Computed values

| Crystal | Symmetry | Case | Theory | Remark | Result | experimental value |
|---|---|---|---|---|---|---|
| NaHgCrCl6 | P-31c | - | r²SCAN+U+rVV10 shifted to the HSE06 gap | - | direct absorption edge (α = 1 μm⁻¹) 3.93 eV; computed E_onset − E_g 0.09 eV; direct absorption edge (α = 10 μm⁻¹) 4.58 eV; 589 nm absorption coefficient due to k-conserving transitions 0.00 per μm; ideal solar cell efficiency η (thickness L = 0.5 μm, direct absorption) 0.1 % | - |
| Ni₃Fe | #62 | - | r²SCAN | - | net spin moment 1.27 μ_B/atom | Fe0.25Ni0.75 (Pm-3m): saturation moment per atom 1.22 μB (single crystal, 300 K, atomically ordered, volume magnetization) |
| NiCuO₂ | #12 | - | r²SCAN+U | - | max. atomic moment 1.64 μ_B; saturation magnetisation μ_0M_s 0.00 T; energy of the lowest non-ferromagnetic order relative to the ferromagnetic state -110 meV per magnetic atom | - |
| bilayer with CH on top of BiITe | - | - | r²SCAN+rVV10 with HSE06 band edges | this method failed a lab check: barrier for holes | VBM of the bottom layer relative to the top layer -0.379 eV | - |
| Rh₅CoSc₆ | #65 | - | r²SCAN | - | elastic stiffness constant C44 59.3 GPa; elastic stiffness constant C55 59.3 GPa; elastic stiffness constant C66 74.0 GPa | - |
| antimony(0001)/NbRh₃(110) stack | - | - | r²SCAN+rVV10 | - | ideal work of separation 3.58 J/m2; d_min (film–substrate) 2.61 Å; contact potential difference 0.349 eV | - |
| epsilon-Al₈Fe₅ | - | - | r²SCAN | - | root-mean-square displacement of Fe along one axis at 298 K 0.074 Å; root-mean-square displacement of Al along one axis at 298 K 0.097 Å | - |
| Hf3Co2Ru | P4/mmm | - | r²SCAN | - | occupation n_5d per Hf atom 3.1; E_F-referenced center of mass of the occupied Hf 5d partial DOS -2.74 eV; occupation n_3d per Co atom 7.8; E_F-referenced center of mass of the occupied Co 3d partial DOS -2.51 eV; occupation n_4d per Ru atom 7.4; E_F-referenced center of mass of the occupied Ru 4d partial DOS -2.85 eV | - |
| half-Heusler BiPdNd | - | - | r²SCAN+rVV10 | - | ratio of bulk modulus to shear modulus 2.06; speed of longitudinal sound waves 3.79 km s⁻¹; transverse wave speed c_T 2.06 km s⁻¹; Debye velocity 2.30 km s⁻¹; T_Debye 231 K; minimum lattice thermal conductivity 0.50 W m-1 K-1 | - |
| Na2Rh2GeS6 | C2/m | - | r²SCAN | - | enthalpy of formation -0.84 eV atom⁻¹ | - |
| PbO | #129 | - | HSEsol | - | computed direct band gap 3.01 eV | smallest direct gap 2.84 eV (300 K, optical absorption) |
| C₂₈H₃₂CdN₂O₄P₂S₄ | #2 | - | r²SCAN+rVV10 shifted to the HSE06 gap | - | direct absorption edge (α = 1 μm⁻¹) 2.87 eV; computed E_onset − E_g 0.03 eV; direct absorption edge (α = 10 μm⁻¹) 4.24 eV; 589 nm absorption coefficient due to k-conserving transitions 0.00 per μm; ideal solar cell efficiency η (thickness L = 0.5 μm, direct absorption) 1.6 % | - |
| AgNbAs₂O₈ | #164 | - | r²SCAN | - | mean net atomic charge of Ag from Bader analysis 0.76 e; mean net atomic charge of Nb from Bader analysis 3.00 e; mean net atomic charge of As from Bader analysis 2.90 e; mean net atomic charge of O from Bader analysis -1.19 e | - |
| Fe2NbTe3 | P21/m | - | r²SCAN+rVV10 | - | site-projected magnetic moment of Nb -0.54 μ_B | - |
| Zn₃NiSr | #63 | - | r²SCAN | - | mean net atomic charge of Sr from Bader analysis 1.29 e; mean net atomic charge of Ni from Bader analysis -0.46 e; mean net atomic charge of Zn from Bader analysis -0.28 e | - |
| amorphous Al₂₅.₂P₅.₂Si₄.₁B₂.₆O₆₂.₉ | - | - | r²SCAN+rVV10 | a learned potential made the glass | density 2.78 g/cm^3 | - |
| Cs2Pt3US6 | Fmmm | - | r²SCAN+rVV10 | - | opposite-spin valence band edge below the VBM 0.70 eV; conduction band edge splitting ΔE_c between spin channels 0.61 eV | - |
| InScZnSe₃ | #63 | (010) facet, top layer half a layer of In, then 2 Se | r²SCAN+rVV10 | - | mean of the two principal surface stresses (tension positive) 0.3 N/m | - |
| Cm₆ReO₁₂ | #148 | - | r²SCAN shifted to the HSE06 gap | - | n_∞ 2.27; high-frequency dielectric constant ε_∞ 5.15; index of refraction at 589 nm 2.38; optical anisotropy Δn in the long-wavelength limit 0.069; optical birefringence at 589 nm 0.188; direct absorption edge (α = 1 μm⁻¹) 1.88 eV | - |
| Np₃ScNa₄S₈ | #166 | - | r²SCAN shifted to the HSE06 gap | - | n_∞ 2.58; high-frequency dielectric constant ε_∞ 6.68; index of refraction at 589 nm 2.98; optical anisotropy Δn in the long-wavelength limit 0.557; optical birefringence at 589 nm 0.976; direct absorption edge (α = 1 μm⁻¹) 1.26 eV | - |
| Cs8Mg32Sb3As21 | P4/mmm | gap: HSE06, wavelength: 589, thickness: 500 | an independent-particle absorption spectrum (r²SCAN, shifted to HSE06's gap) | - | computed optical absorption edge minus bandgap 0.44 eV; index of refraction at 589 nm 2.97; optical birefringence at 589 nm 0.053 | - |
| LaCaPTe | #160 | - | r²SCAN+rVV10 and r²SCAN | - | Raman shift of the strongest line 239 cm⁻¹; percentage share of the strongest Raman line in the spectrum's area 42; scattering efficiency of the strongest Raman-active phonon 960 ×10⁻⁹ per cm per sr; total Raman scattering efficiency 2300 ×10⁻⁹ per cm per sr; isotropic average of the electronic dielectric tensor 8.33 | - |
| Zr3Te4 | C2/m | - | r²SCAN+rVV10 | - | occupation n_4d per Zr atom 3.1; E_F-referenced center of mass of the occupied Zr 4d partial DOS -2.54 eV; occupation n_5s per Te atom 1.7; E_F-referenced center of mass of the occupied Te 5s partial DOS -11.97 eV; occupation n_5p per Te atom 4.4; E_F-referenced center of mass of the occupied Te 5p partial DOS -3.65 eV | - |
| NbTe₂Br₂ | #2 | +4.5% (001) biaxial strain | TASK | - | computed min. direct gap 0.853 eV | - |